{"formula": "monoclinic AgSiF5", "sg": "C2/c", "xc": "HSE", "calculated band gap [eV]": 5.1}
{"formula": "orthorhombic Ca2NiCuSn4", "sg": "Amm2", "xc": "r²SCAN", "calculated band gap [eV]": 0.0}
{"formula": "tetragonal Ba2AgZn3Bi4", "sg": "P-4m2", "xc": "r2SCAN+rVV10", "calculated band gap [eV]": 0.0}
{"formula": "tetragonal RuIn3", "sg": "P4_2/mnm", "case": "+0.8% uniaxial strain along [110]", "xc": "GGA-PBEsol", "calculated band gap [eV]": 0.2}
{"formula": "rhombohedral LaY3C2S2", "sg": "R-3m", "xc": "HSE", "calculated band gap [eV]": 0.1}
{"formula": "trigonal HfSnS4", "sg": "P-3m1", "case": "+1.5% biaxial strain in the (0001) plane, other dimensions held", "xc": "CAM-B3LYP", "calculated band gap [eV]": 4.8}
{"formula": "orthorhombic La4Bi2PS", "sg": "Imma", "xc": "r2SCAN+rVV10", "calculated band gap [eV]": 0.0}
{"formula": "orthorhombic Al4ZrGeS10", "sg": "Amm2", "case": "+1% biaxial strain in the (100) plane, other dimensions held", "xc": "HSE", "calculated band gap [eV]": 1.4}
{"formula": "monoclinic strontium disulfide", "sg": "C2/c", "xc": "HSE", "calculated band gap [eV]": 2.5, "measured": "SrS2 (C2/c): band gap = 2.47 eV (nanostructure, diffuse reflectance)"}
{"formula": "triclinic copper tungstate", "xc": "OFR2", "remark": "not the ground state", "calculated band gap [eV]": 0.4, "measured": "band gap = 2.3 eV"}
{"formula": "B20 cobalt monosilicide", "sg": "P2_13", "case": "+1.5% uniaxial strain along [111]", "xc": "HISS", "calculated band gap [eV]": 0.0}
{"formula": "TiRuPtGa", "sg": "I-4m2", "xc": "r²SCAN", "calculated band gap [eV]": 0.0}
{"formula": "trigonal NbSi4C5", "sg": "P3m1", "xc": "r2SCAN+SOC", "calculated band gap [eV]": 0.0}
{"formula": "NdYSc2O6", "sg": "R3", "xc": "r²SCAN", "remark": "4f levels left out", "calculated band gap [eV]": 5.0}
{"formula": "hexagonal Eu2Au3In4", "sg": "P-62m", "xc": "r²SCAN", "calculated band gap [eV]": 0.0}
{"formula": "tetragonal KRh2As2", "sg": "I4/mmm", "xc": "r²SCAN", "calculated band gap [eV]": 0.0}